Compound	Symmetry	Case	Functional	Remark	Result	experiment
Pd2Na4TeSe2S	Cm, No. 8	-	vdW-DF3-opt2	-	volume 22.7 Å³ per atom	-
HfAg2SO6	Fm-3m, No. 225	at 10 gigapascals	HSE06	-	calculated smallest direct gap 4.633 eV; hole mass (harmonic mean over directions) 2.523 m_e	-
Ga2NP	R3m, No. 160	-1% [1-100] uniaxial strain	WC	-	calculated band gap 0.00 eV	-
Ba2La2ZnW2O12	R-3	electrons	HSE06 + spin-orbit coupling	-	Seebeck coefficient at 600 K (doping 1e+18 per cm³) -789 μV/K; Seebeck coefficient at 600 K (doping 1e+19 per cm³) -591 μV/K; Seebeck coefficient at 600 K (doping 1e+20 per cm³) -392 μV/K; Seebeck coefficient at 600 K (doping 1e+21 per cm³) -192 μV/K	-
C16H28N10O10Zn	P-1	-	r2SCAN+rVV10	-	electron density of states mass 12 m_e; effective density of conduction states at 300 K 1.1e+21 per cm³; distance to the next conduction band 0.05 eV; hole mass 5.9 m_e; hole density of states mass 9.8 m_e; effective density of valence states at 300 K 7.7e+20 per cm³	-
Cu5Pt6P	C2/m, No. 12	-	r2SCAN	-	mean Bader charge (Pt) -0.37 e; mean Bader charge (Cu) 0.39 e; mean Bader charge (P) 0.30 e	-
Th2AcCs3Te6	C2/m, No. 12	-	r2SCAN+rVV10	-	plasma frequency 2.02 eV; rms Fermi velocity 3.37 ×10⁵ m/s; resistivity times mean free path 41.7 ×10⁻¹⁶ Ω m²; lowest plasma frequency 1.04 eV; highest plasma frequency 2.39 eV; resistivity times mean free path along best axis 29.7 ×10⁻¹⁶ Ω m²	-
Be3CdSeTe3	R3m	-	SevenNet-l3i5 (machine-learned potential)	-	volume 24.3 Å³ per atom	-
perovskite potassium zinc fluoride	-	-	r2SCAN	-	isotropic shear modulus 39.9 GPa; isotropic Young's modulus 103 GPa; isotropic Poisson's ratio 0.296; elastic constant C11 144 GPa; elastic constant C12 54.7 GPa; elastic constant C13 54.7 GPa	shear modulus = 39.2 GPa (cubic perovskite, 295 K, Hill average of measured single-crystal elastic constants, ultrasonic pulse), Poisson's ratio = 0.289 (perovskite, 295 K, Hill average of measured single-crystal constants, ultrasonic pulse), C11 = 134.5 GPa, C12 = 52.7 GPa
ThNI	P4/nmm	S on N's site	HSE06	further charges may be stable	transition level above valence band (+1/0) 3.67 eV; transition level below conduction band (+1/0) 0.04 eV	-
Al2ZnMgBa	Imm2, No. 44	-	r2SCAN	-	volume 24.5 Å³ per atom	-
monolayer WSeS stacked on monolayer MoS2	-	-	HSE06 with r2SCAN's spin-orbit shift	-	calculated lower sheet's gap 2.07 eV; calculated upper sheet's gap 1.90 eV	-
Ta2FeCo3	R-3m	-	r2SCAN + spin-orbit coupling	-	orbital moments (spins along c, Fe) 0.097 μB; orbital moments (spins along c, Co) 0.107 μB; orbital moments (spins along a, Ta) -0.026 μB; orbital moments (spins along a, Fe) 0.045 μB; orbital moments (spins along a, Co) 0.118 μB	-
IrLaK3O6	R-3c, No. 167	-	r2SCANh	-	energy of formation -1.84 eV per atom	-
Rh4Ir3Zn	C2/m	-	r2SCAN	-	electrons per atom (filled shells, Rh 4d) 8.2; band centre from the Fermi level (filled shells, Rh 4d) -3.16 eV; electrons per atom (filled shells, Ir 5d) 7.8; band centre from the Fermi level (filled shells, Ir 5d) -3.68 eV; electrons per atom (filled shells, Zn 3d) 10; band centre from the Fermi level (filled shells, Zn 3d) -7.33 eV	-
HfBa2O4	I4/mmm, No. 139	-	r2SCAN	-	field gradient Vzz (Ba) -6.61 ×10²¹ V/m²; field gradient's asymmetry (Ba) 0.00; quadrupole coupling size (Ba) 37.7 MHz; highest NQR line (Ba) 18.9 MHz; field gradient Vzz (Hf) -3.72 ×10²¹ V/m²; field gradient's asymmetry (Hf) 0.00	-
monoclinic zirconia	P21/c, No. 14	pair made of a silicon substitutional on zirconium and interstitial fluorine	r2SCAN	Si_Zr–F_i(+1) can rearrange into a lower defect; Si_Zr–F_i can rearrange into a lower defect; the host may rearrange around Si_Zr–F_i(+1); the host may rearrange around F_i(0); F_i can rearrange into a lower defect	binding energy (positive if they attract) (Si_Zr(+1) + F_i(0) → Si_Zr–F_i(+1)) 0.29 eV	-
MnCaAs2	Fmm2, No. 42	-	r2SCAN	-	volume 21.2 Å³ per atom	-
SnRh9Hf2	P4/mmm, No. 123	-	r2SCAN	-	mean Bader charge (Hf) 1.80 e; mean Bader charge (Rh) -0.50 e; mean Bader charge (Sn) 0.89 e	-
Pt2Ge3(100)/MgAl2C2(10-11) interface	-	-	r2SCAN+rVV10 with HSE06 band edges	this method failed a lab check: a barrier's change between two metals on one substrate	electron barrier 1.97 eV; hole barrier 0.56 eV	-
Pt5W	R32, No. 155	-	SG4	-	density of states within about 0.2 eV of the Fermi level 0.891 states/eV per atom	-
lithium platinate (Li2PtO3)	C2/m, No. 12	-	r2SCAN	-	elastic constant (C44) 44.4 GPa; elastic constant (C55) 48.9 GPa; elastic constant (C66) 65.1 GPa; elastic constant (C15) 10.9 GPa; elastic constant (C25) -9.8 GPa; elastic constant (C35) 0.9 GPa	-
Ti5CoN6	C2/m, No. 12	-	r2SCAN	-	field gradient Vzz (Co) 2.87 ×10²¹ V/m²; field gradient's asymmetry (Co) 0.21; quadrupole coupling size (Co) 29.2 MHz; highest NQR line (Co) 6.22 MHz	-
Fe8Co3ZnO16	P-4m2, No. 115	-	r2SCAN+U	-	energy above hull 8 meV/atom; density 5.20 g/cm³	-